Computed values

r2SCAN run on ScAuSi [F-43m] finished: V/N = 19.5 Å³ per atom; vs lab value: ScAuSi (P-6m2): volume 17.42 Å³/atom (diffraction)
SevenNet-l3i5 (machine-learned potential) run on Ge5Si2 [R3m, rhombohedral], at 4.5 GPa finished: V/N = 21.5 Å³ per atom
PBEsol run on In2O3 [P63mc], at 12 GPa finished: V/N = 11.8 Å³ per atom; vs lab value: In2O3 (R-3c) at ambient pressure: volume 12.61 Å³/atom (diffraction)
r2SCAN run on Ca3AuIn3Sn2 [P-62m] finished: V/N = 25.9 Å³ per atom
AM05 run on ZnWSe4 [P2/c, monoclinic] finished: V/N = 22.5 Å³ per atom
SG4 run on Cu2GaAlSe4 [Aem2], +2.4% biaxial strain in the (001) plane finished: V/N = 21.8 Å³ per atom
HSE06 run on In2AlN3 [P3m1, trigonal] finished: V/N = 13.7 Å³ per atom
r2SCAN run on La6ZnSi2 [P-62m, hexagonal] finished: V/N = 29.1 Å³ per atom
r²SCAN+rVV10 run on CaCe2Te4 [I-42d, tetragonal] finished: V/N = 31.4 Å³ per atom
PET-OMAD-S (machine-learned potential) run on Ca3IrAl3Si2 [P-62m] finished: V/N = 19.3 Å³ per atom
r2SCAN run on Mn2CoSn3 [Cmmm] finished: V/N = 19.3 Å³ per atom
r²SCAN+rVV10 run on C16H15N3O4 [P-1, triclinic] finished: V/N = 8.9 Å³ per atom